{"formula": "VTc (Pm-3m, 2 atoms per cell, diffraction)", "source": "experimental", "cell volume V [Å³]": 27.54}
{"formula": "HgBa2CaCu2O6 (HBCCO-1212, P4/mmm, 12 atoms per cell, excess oxygen)", "source": "experimental", "cell volume V [Å³]": 187.7}
{"formula": "MnRuP (hexagonal Fe2P-type, P-62m, 9 atoms per cell, 300 K, synchrotron powder XRD)", "source": "experimental", "cell volume V [Å³]": 119.4}
{"formula": "Rb2NaBiF6 (cubic elpasolite, Fm-3m, Z = 4)", "source": "experimental", "cell volume V [Å³]": 729.7}